Simulation summary

LiMnO2 (Pmmn) (u: 9.0, double counting: following, kelvin: 600) was studied in PBEsol+DMFT at 600 K with U = 9 eV, paramagnetic, where its energy gap from paramagnetic DMFT equals 2.4 eV, its largest long-time local moment (z component, paramagnetic DMFT) equals 3.9 Bohr magnetons and its maximum DMFT instantaneous local moment √⟨m_z²⟩ equals 3.98 Bohr magnetons. Within r2SCAN, at 300 K with vibrations, orthorhombic lead metaborate (Pbcn) is found to have a mean atomic volume at T = 300 K (r²SCAN, lattice vibrations included) of 12.77 A^3/atom. Within GGA-PBEsol, AlBN2 (P-4m2) (remark: doubtful) is found to have a hole effective mass (harmonic mean over directions) of 0.878 m_e. trigonal Cd<sub>2</sub>HgS<sub>3</sub> (P3m1) was studied in PET-OMAD-S (machine-learned potential), where its second-order elastic constant C<sub>44</sub> equals 13.72 GPa, its polycrystalline Poisson's ratio ν (Hill average) equals 0.380, its longitudinal sound velocity v<sub>l</sub> (polycrystalline) equals 3.736 km/s, its transverse sound velocity v<sub>t</sub> of the polycrystalline aggregate equals 1.647 km/s and its Debye temperature from elastic wave velocities equals 189.4 K. tetragonal Mn<sub>2</sub>AsCl (P4mm) was studied in r2SCAN+U+rVV10, where its mass density equals 4.25 g/cc. Within r²SCAN, trigonal Sc<sub>3</sub>Ta<sub>2</sub>N<sub>4</sub> (P-3m1) is found to have a mass density of 8.57 g/cc, an energy above the convex hull of competing phases of -15 meV/atom and a density of states at the Fermi energy of 0.13 per eV per atom. Cs3Li2Cl5 (P-4m2) was studied in r2SCAN+rVV10, where its mass density equals 3.45 g/cc, its energy above the convex hull of competing phases equals 18 meV/atom and its E<sub>coh</sub> equals 3.45 eV atom⁻¹. tetragonal Bi<sub>2</sub>ZrO<sub>4</sub>Cl<sub>2</sub> (P4/mmm) was studied in r²SCAN, where its optical permittivity ε<sub>opt</sub> equals 4.73. BeV2O6 (C222) was studied in GGA-PBE (remark: without LO-TO splitting), where its ω<sub>max</sub>(Γ) equals 1010 cm⁻¹. monoclinic HfTaPd<sub>2</sub>Si<sub>4</sub> (Pm) (-1% biaxial strain in the (100) plane, indexed on the ordered cell) was studied in GGA-PBE, where its lattice constant a equals 4.948 Å, its lattice parameter b equals 3.578 Å and its c-axis lattice parameter equals 7.188 Å. SnS2 (P63mc) was studied in GGA-PBE, where its ΔE<sub>f</sub> equals -0.39 eV atom⁻¹. As measured, SnS2 (P-3m1) has a formation enthalpy of -167 kJ/mol (298 K). Within LDA, a 2D form of monoclinic ZrTiSe<sub>4</sub> (P2/m) (1 monolayer) is found to have a cleavage energy of 0.27 J/m2. LiVF3 (R3c) (transition: Curie) was studied in PBE force theorem, Monte Carlo, where its force-theorem Curie point equals 12 K. Within r2SCAN+D4, rhombohedral Pt<sub>2</sub>GaRhTe<sub>2</sub> (R3m) is found to have a mass density of 10.62 g/cc and a density of states at the Fermi energy of 0.30 per eV per atom. Within GGA-PBEsol, pyrite iron disulphide (Pa-3) (at a pressure of 15 GPa) is found to have a G<sub>Hill</sub> of 179.3 GPa, an aggregate Young's modulus Y (VRH) of 434.6 GPa, a second-order elastic constant C<sub>11</sub> of 579.5 GPa, a second-order elastic constant C<sub>12</sub> of 87.20 GPa and a second-order elastic constant C<sub>44</sub> of 144.8 GPa. In the lab, FeS2 (Pa-3) at ambient pressure shows a C44 of 109 GPa (single crystal, ultrasonic). In the lab, FeS2 (cubic, Pa-3) at ambient pressure shows a C11 of 381.8 GPa (single crystal). In the lab, FeS2 (pyrite, Pa-3) at ambient pressure shows a shear modulus of 132.5 GPa (isotropic polycrystalline average), a Young's modulus of 299.9 GPa and a C12 of 31 GPa (single crystal, 298 K). Within GGA-PBEsol, a (100) slab of orthorhombic IrPtSi<sub>2</sub> (Pmn2<sub>1</sub>) (7.1 Å thick film) is found to have a theoretical VBM–CBM gap of 0.00 eV. Within r2SCAN+D4, sphalerite-type cadmium(II) selenide is found to have an electron effective mass for density of states calculations of 0.10 m_e, a smallest splitting between the lowest and next conduction bands near the conduction band minimum of 5.00 eV, an electron effective mass in the lightest direction of 0.11 m_e, a m*<sub>e</sub> along the heaviest axis of 0.11 m_e, an interband spacing to the next-higher band at the electron band edge of 5.00 eV and a hole DOS mass of 2.09 m_e. When CdSe (F-43m) is measured, the electron mass is 0.119 m_e (film, doped, 10.5 nm, 4.2 K, cyclotron resonance). rhombohedral MgInAlO<sub>4</sub> (R3m) was studied in optB86b-vdW, where its theoretical lowest direct bandgap equals 2.694 eV. tetragonal Eu<sub>2</sub>BrClF<sub>2</sub> (P4mm) was studied in r²SCAN, where its mass density equals 6.16 g/cc, its energy above the convex hull of competing phases equals 6 meV/atom and its E<sub>coh</sub> equals 4.84 eV atom⁻¹. Within r²SCAN, monoclinic dicalcium magnesium disilicate (C2/c) is found to have a mass density of 3.19 g/cc, an energy above the convex hull of competing phases of 84 meV/atom and an E<sub>coh</sub> of 6.08 eV atom⁻¹. When Ca2MgSi2O7 (akermanite, P-421m) is measured, the density is 2.94 g/cm³ (mineral specific gravity). double perovskite barium gadolinium niobate (I4/m) was studied in r²SCAN, where its mass density equals 6.71 g/cc, its energy above the convex hull of competing phases equals -56 meV/atom and its E<sub>coh</sub> equals 6.50 eV atom⁻¹. Within r²SCAN, TlReO4 (Pnma) is found to have an optical permittivity ε<sub>opt</sub> of 3.40, a lowest optical phonon frequency at Γ of -39 cm⁻¹ and a highest zone-centre phonon wavenumber with the longitudinal-optical (LO) correction of 1000 cm⁻¹. tetragonal CuAl (P4/mmm) was studied in r²SCAN, where its theoretical VBM–CBM gap equals 0.00 eV. Measurements on CuAl (C2/m) find a band gap of 0 eV (metallic, no gap). Within r²SCAN, Li6Ir2Ga3 (R-3m) is found to have a net magnetization of 0.00 μ_B/atom.